DFT results

[GGA-PBEsol] B2 YIn (space group Pm-3m): elastic tensor component C44 = 50.49 GPa, Poisson's ratio (Voigt–Reuss–Hill average) = 0.338
[PBE+rVV10L] zinc-blende boron monophosphide (space group F-43m), 5 GPa: calculated lowest direct bandgap = 3.437 eV; vs observed: BP (F-43m): smallest direct gap = 4.25 eV (film, photo- and electroreflectance)
[r2SCAN+rVV10] 3R-TaSe2 (space group R3m): lowest plasma energy ħω_p over all polarisations = 1.20 eV, solar-weighted absorptance of a planar surface = 70 %, plasmonic figure of merit −ε′/ε″ at 633 nm = 0.00, reflectivity R(λ = 633 nm) = 30 %
[r2SCAN+U] Mg3V2O5 (space group P2): ρ = 4.40 g/cm3
[PBEsol+SOC] HfZrSiN3 (space group I4mm): average DOS within approximately ±0.2 eV of the Fermi level = 0.134 states/eV per atom
[r2SCAN, harmonic] La3Ge2Cl (space group Immm): upper-to-lower edge frequency ratio of the lowest phonon band gap (r2SCAN, 1 if no gap) = 1, maximum phonon frequency (r2SCAN) = 184 1/cm, lowest zone-center optical phonon frequency from r2SCAN (imaginary modes shown as negative) = 78 1/cm, mean vibration frequency of germanium atoms with the r²SCAN meta-GGA = 135 1/cm, RMS displacement of Ge along one axis at 298 K (r2SCAN) = 0.091 Å, RMS displacement of Ge along one axis at 0 K (r2SCAN) = 0.0436 Å
[r2SCAN+rVV10] SnBiSbTe4 (space group C2/m), 2D form, 1 ML: CBM effective mass = 0.13 m_0
[GGA-PBEsol] IrRhAl2 (space group P3m1): Debye temperature from elastic wave velocities = 347.3 K
[r²SCAN] PdReF6 (space group R-3): formation energy per atom = -2.0 eV per atom
[r²SCAN] Na2TiGe2O7 (space group P-1): ρ = 3.92 g/cm3, E_coh per atom = 5.14 eV per atom
[r²SCAN] LiPb2 (space group I4_1/amd): solar-weighted absorptance of a planar surface = 22 %, plasmonic figure of merit −ε′/ε″ at 300 nm = 1.25, reflectivity R(λ = 300 nm) = 63 %, luminous transmittance in daylight (10 nm film) = 20 %
[r²SCAN] alpha-LiAlO2 (space group R-3m): bulk modulus K = 156 GPa
[r2SCAN+rVV10] CaBr4 (space group R-3m): ρ = 3.24 g/cm3, decomposition energy (negative if stable) = 68 meV per atom, E_coh per atom = 2.94 eV per atom
[GGA-PBEsol] ScGaPAs (space group R3m), lattice parameters set to InGaPAs values: elastic tensor component C33 = 113.6 GPa, elastic tensor component C44 = 0.64 GPa, Poisson's ratio (Voigt–Reuss–Hill average) = 0.445
[r2SCAN+U fit to orders] manganese(III) oxyhydroxide (space group P2_1), transition: Curie: Weiss temperature θ from a fit to spin-configuration energies = 162 K, magnon bandwidth from energy mapping = 37 meV, spin-wave stiffness D from energy mapping = 39 meV Å²
[r²SCAN] CSi2 (space group Imma), (110) surface, 11.3 Å film: average DOS within approximately ±0.2 eV of the Fermi level = 0.205 states/eV per atom